DFT results

PBEsol+DMFT run on Ir4NbMg3 [#123] finished: theoretical energy band gap = 0.00 eV
HSE06 run on SrLi2SiSe4 [#121] finished: theoretical energy band gap = 2.81 eV
HSE06 run on Al3Pd2IrY3 [#189], (10-10) face, 12.1 Å thin film finished: theoretical energy band gap = 0.00 eV
GFN1-xTB (tight binding) run on NbTi7S8 [#187] finished: theoretical energy band gap = 0.00 eV
HSE06 run on Sr2MgRhO6 [I4/m] finished: theoretical energy band gap = 1.01 eV
HSE12 run on InAu2 [#63] finished: theoretical energy band gap = 0.00 eV
HSE06 run on VCeO4 [#12] finished: theoretical energy band gap = 1.83 eV [experiment: VCeO4 (I41/amd): band gap = 1.8 eV (powder, diffuse reflectance)]
r2SCAN+rVV10 run on YCeGeCl2 [#156] finished: theoretical energy band gap = 0.12 eV
HSE06 run on VBaCsSe4 [#11] finished: theoretical energy band gap = 1.90 eV
LDA run on SiGe [R3], at 7.5 GPa finished: theoretical energy band gap = 0.00 eV [experiment: Si0.5Ge0.5 (alloy, amorphous): optical gap = 1.45 eV (film, hydrogenated a-Si,Ge:H, about 50 at.% Ge, glow discharge, Tauc plot)]
r2SCAN+D4 run on Ca2CdIBr5 [Cm], +1.2% uniaxial strain along [010] finished: theoretical energy band gap = 3.24 eV
r2SCAN run on V9Au2Al [Pmmm] finished: theoretical energy band gap = 0.00 eV